{"compound": "antifluorite rubidium monoxide", "method": "r2SCAN and r2SCAN+rVV10", "static relative permittivity": 9}
{"compound": "ZrTiMoO6", "space_group": "Pc", "method": "r2SCAN+U and HSE06", "static relative permittivity": 47}
{"compound": "Ge3N4", "space_group": "P31c", "system": "+1.2% biaxial strain in the (11-20) plane", "measured": "Ge3N4 (amorphous): static permittivity 8 (film, vapor deposited, average over growth temperatures)", "method": "PBEsol", "remark": "doubtful: the cell isn't fully relaxed", "static relative permittivity": 10}
{"compound": "BiIn2S4", "space_group": "P4/nnc", "method": "r2SCAN and r2SCAN+rVV10", "static relative permittivity": 15}
{"compound": "gallium niobate", "space_group": "P2/c", "method": "r2SCAN", "static relative permittivity": 25}
{"compound": "orthorhombic lanthanum gallate", "space_group": "Pnma", "measured": "static permittivity 25 (single crystal)", "method": "LDA", "static relative permittivity": 26}
{"compound": "CsAu", "space_group": "Pm-3m", "method": "PBEsol", "static relative permittivity": 10}
{"compound": "MnS3O9", "space_group": "Cc", "method": "r2SCAN+U and HSE06", "static relative permittivity": 7}
{"compound": "3R-molybdenum disulphide", "measured": "MoS2 (2H, P63/mmc): static permittivity 6.28 (along c, infrared reflectivity)", "method": "r2SCAN and r2SCAN+rVV10", "static relative permittivity": 12}
{"compound": "KHI2", "space_group": "P63/mmc", "method": "r2SCAN", "static relative permittivity": 10}
{"compound": "TiFeRuGe", "space_group": "F-43m", "method": "r2SCAN", "static relative permittivity": 55}
{"compound": "Bi2ScAlO6", "space_group": "R3", "system": "+1.5% biaxial strain in (0001), no Poisson relaxation", "method": "r2SCAN", "static relative permittivity": 35}
{"compound": "bixbyite In2O3", "space_group": "Ia-3", "method": "PBE+D3", "static relative permittivity": 12}
{"compound": "moganite (silicon dioxide)", "measured": "SiO2 (phase not stated): static permittivity 3.9", "method": "PBEsol", "static relative permittivity": 5}
{"compound": "LiZnSH", "space_group": "R-3m", "method": "PBEsol", "static relative permittivity": 18}
{"compound": "DyCrTeO6", "space_group": "P-31c", "method": "r2SCAN+U and HSE06", "static relative permittivity": 12}
{"compound": "Ba3V2Se3S4", "space_group": "P63", "method": "r2SCAN+rVV10 and PBEsol+U", "static relative permittivity": 14}
{"compound": "ε-bismuth(III) oxide", "measured": "Bi2O3 (P21/c): static permittivity 18.2 (298 K, at 2 MHz)", "method": "r2SCAN", "static relative permittivity": 31}
{"compound": "Ti2ON2", "space_group": "P1", "method": "r2SCAN", "static relative permittivity": 50}
{"compound": "K2CdP2O7", "space_group": "C2/c", "method": "r2SCAN", "static relative permittivity": 8}
{"compound": "rhombohedral perovskite praseodymium aluminate", "measured": "static permittivity 23.2 (at microwave frequency)", "method": "r2SCAN", "static relative permittivity": 24}
{"compound": "K2Mo3O10", "space_group": "C2/c", "measured": "static permittivity 5.6 (ceramic, microwave frequency, sintered at 520 °C)", "method": "r2SCAN", "static relative permittivity": 9}
{"compound": "Bi(TeO3)F", "space_group": "Pca21", "method": "r2SCAN", "static relative permittivity": 34}
{"compound": "SrSn(PO4)2", "space_group": "C2/c", "method": "r2SCAN", "static relative permittivity": 8}
{"compound": "SrTiTeO6", "space_group": "P312", "method": "r2SCAN", "static relative permittivity": 13}
{"compound": "Cs2KCrF6", "space_group": "Fm-3m", "method": "r2SCAN+U and HSE06", "static relative permittivity": 6}
{"compound": "Cs2PdF6", "space_group": "Fm-3m", "method": "r2SCAN", "static relative permittivity": 5}
{"compound": "SrNb2O6", "space_group": "C2/m", "measured": "SrNb2O6 (P21/c): static permittivity 20.1 (ceramic, at microwave frequency)", "method": "r2SCAN", "static relative permittivity": 15}
{"compound": "BiWSbO6", "space_group": "C2", "method": "r2SCAN", "static relative permittivity": 23}
{"compound": "scandia", "space_group": "R-3", "measured": "Sc2O3 (Ia-3): static permittivity 14", "method": "PBEsol", "static relative permittivity": 19}
{"compound": "Sr2SH2", "space_group": "P-3m1", "method": "SG4", "static relative permittivity": 10}
{"compound": "TaMnRuSn", "space_group": "F-43m", "method": "r2SCAN", "static relative permittivity": 59}